crystal	symmetry	case	method	remark	highest Γ-point phonon frequency [cm-1]	measured
Ga₂Cu₂Y	P4/nmm	-	PET-OMat-S (machine-learned potential)	without LO-TO splitting	245	-
ScGe	Cmcm	-	PET-OMat-S (machine-learned potential)	without LO-TO splitting	259	-
MoSi₂C₃	P6₃mc	-	HSE06	without LO-TO splitting	835	-
HgMgBeSe₃	Cm	-	MACE-MPA-0 (machine-learned potential)	without LO-TO splitting	469	-
Pd₂YGe₂	I4/mmm	+1% strain along the [100] axis, no transverse cell relaxation	HSE06	without LO-TO splitting	262	-
CrTl	Fd-3m	-	HSE06	without LO-TO splitting	106	-
NaScS2	P63/mmc	-	SevenNet-l3i5 (machine-learned potential)	without LO-TO splitting	380	-
ordered W₀.₅Mo₀.₅	Fd3̄m	-	r2SCAN	without LO-TO splitting	218	-
Cs4BiPO5	Cm	-	PBEsol	without LO-TO splitting	874	-
NiAu₉Ta₂	P4/mmm	-	SevenNet-0 (machine-learned potential)	without LO-TO splitting	126	-
ordered ZnTe₀.₅Se₀.₅	P4̄m2	-	HSEsol	without LO-TO splitting	198	-
BiAlNi₂Hf₂	I4̄2d	-	r2SCAN	without LO-TO splitting	326	-
CoPtF6	R-3	-1.6% biaxial strain in the (10-10) plane	PBEsol	without LO-TO splitting	555	-
PbTiO3	Pm-3m	on the lattice of PbWO3	LDA	without LO-TO splitting	448	unstrained PbTiO3 (tetragonal perovskite, P4mm): highest zone-centre phonon = 626.8 cm⁻¹ (ceramic, 300 K, unpolarised Raman)
UBa₂Li₂S₅	C2/m	-	r2SCAN	without LO-TO splitting	452	-
HgTe	F4̄3m	biaxial ε∥ = +1.2%, (001) plane	r2SCAN	without LO-TO splitting	100	HgTe (zinc blende, F-43m): highest zone-centre phonon = 116 cm⁻¹ (film, 1.5 K, resonant Raman scattering)
TaNbMn2	P4/mmm	on the lattice of HfNbMn2	PET-OMat-S (machine-learned potential)	without LO-TO splitting	260	-
C₅H₉DyN₂O₈	C222₁	-	r²SCAN+rVV10	without LO-TO splitting	3463	-
Ti₈O₁₃	R3̄	-	r²SCAN+U	without LO-TO splitting	713	-
Zn₄CdS₂Te₃	R3m	-	PBEsol	without LO-TO splitting	319	-
Mg3MnN4	Pmn21	-	r2SCAN	without LO-TO splitting	831	-
Cs2KAgF6	Fm-3m	-	MACE-MPA-0 (machine-learned potential)	without LO-TO splitting	432	-
Be₂PN₃	Cmc2₁	+0.75% strain applied along the [001] axis	PBEsol	without LO-TO splitting	1009	-
B1 NbC	-	-	PET-OMat, harmonic, on a structure that the potential relaxed and DFT didn't	without LO-TO splitting	477	zone-centre TO phonon = 17 THz (zone-centre optical mode, TO and LO not distinguished)
YCaSe₂	R3̄m	-	SevenNet-l3i5 (machine-learned potential)	without LO-TO splitting	193	-
Ba₆N₂Te₃	R3̄c	-	r²SCAN+rVV10	without LO-TO splitting	387	-
BeCdZn2S4	I-42m	-	HSE06	without LO-TO splitting	526	-
rhombohedral TiBaO₃	R3m	biaxial ε∥ = -0.8%, (112̄0) plane	r2SCAN	without LO-TO splitting	533	unstrained TiBaO3 (R3m): highest zone-centre phonon = 522 cm⁻¹ (single crystal, Raman scattering)
Ca₂SF₂	P3̄m1	strained +4.5% in shear between [0001] and [11̄00]	r2SCAN	without LO-TO splitting	336	-
Cs2RbAsF6	Fm-3m	+1.6% uniaxial strain along [110], other dimensions held	PBEsol	without LO-TO splitting	467	-
bunsenite (NiO)	-	biaxial ε∥ = +1.6%, (001) plane	PBEsol	not the ground state; doubtful; without LO-TO splitting	379	NiO (Fm-3m): highest zone-centre phonon = 399 cm⁻¹ (at room temperature, by infrared reflectivity, on a single crystal)
CuNa₂SbS₄	I4̄2m	-	r2SCAN	without LO-TO splitting	348	-